Simulation summary

Pt2TaSe3Te3 (space group No. 156) / rev-vdW-DF2 / cell volume per atom 24 Å^3/atom
AgNi4Sn (space group F-43m) / DFT-PBEsol / cell volume per atom 13 Å^3/atom
Ru2NpSi2 (space group No. 139) / DFT (r2SCAN) / cell volume per atom 17 Å^3/atom; vs experiment: volume = 16.33 Å³/atom (diffraction)
TaBa2As3 (space group No. 63) / r2SCAN+rVV10 / cell volume per atom 28 Å^3/atom